Simulation summary

- spinel MnCr2S4 (space group Fd-3m, #227): r²SCAN mean on site force constant (Mn) 118 N/m, mean on site force constant (Cr) 193 N/m, mean on site force constant (S) 148 N/m
- Sc4CN (space group P2/m): r²SCAN shear modulus 46 GPa, Young's modulus 118 GPa
- K6Si2O7 (space group P2_1/c, #14): r²SCAN rms displacement along one axis at 0 K (K) 0.060 Å, rms displacement along one axis at 0 K (Si) 0.045 Å, rms displacement along one axis at 0 K (O) 0.068 Å
- Mn2Co2Al7 (space group C2/m, #12), isolated Cu impurity: r²SCAN (remark: it replaces Co; with a chemical potential of -1.03 eV for the replaced atom) heat of solution from its element -0.62 eV
- orthorhombic NdCoO3 (space group Pnma), at 600 K: r2SCAN+U frequency below which heat is carried (50%) 63 cm-1, frequency below which heat is carried (90%) 299 cm-1
- Ti3C2 (space group P-3m1): PBEsol (remark: without LO-TO splitting) highest zone-center phonon frequency 642 cm⁻¹
- Ca2CrO3(PO4) (space group Cm, #8): r2SCAN + SOC spin magnetisation 0.08 T
- foordite (SnNb2O6): r2SCAN+rVV10, corrected for spin-orbit coupling formation energy -2.63 eV per atom
- BaNdFe2O5 (space group P4/mmm, #123): r2SCAN+U net moment without 4f moments 0.00 μB per formula unit
- C14H16Cu2N8S4 (space group P-1, #2), at 1.5 GPa: HSE06+D3(BJ) volume 9.9 Å³ per atom [experiment: C14H16Cu2N8S4 (P-1) at ambient pressure: volume 11.05 Å³/atom (100 K, diffraction)]
- Mg2ZrZn6 (space group P6/mmm, #191): r²SCAN states at the Fermi level 0.48 per eV per atom
- Hg3SeS2 (space group Cc, #9): HSE06 theoretical least direct gap 0.15 eV, theoretical band gap with spin-orbit coupling 0.11 eV, density 7.61 g/cm³, energy above competing phases 3 meV/atom
- Sr2GaAlSe5 (space group Cmc21), Li on Sr's site, site 4a at 0 0.12 0: r2SCAN+rVV10 with HSE06 band edges (remark: further charges may be stable) emission width at 300 K (electron capture at charge 0) 0.49 eV
- monolayer α-In2Se3 (tetrahedral In down) on a TiN (110) electrode: r2SCAN+rVV10 (remark: the sheet didn't stay whole) unrelaxed work of separation 2.746 J/m², spacing 2.35 Å, work function of the contact 3.061 eV, change of vacuum level on adding the sheet 2.106 eV
- Y3Sb5O12 (space group I-43m, #217): r²SCAN electronic permittivity 4.61, ionic permittivity 13.4, refractive index 2.15, birefringence 0.000, reflectance below the gap 0.133, electronic polarisability 40.9 Å³ per formula unit
- Ti2Pd3Pt3 (space group R-3m, #166), 1/1 SL: PBEsol (remark: doubtful: the average over energy may be far from the value at the Fermi level itself, and can even change the other way) density of states within about 0.4 eV of the Fermi level 0.699 states/eV per atom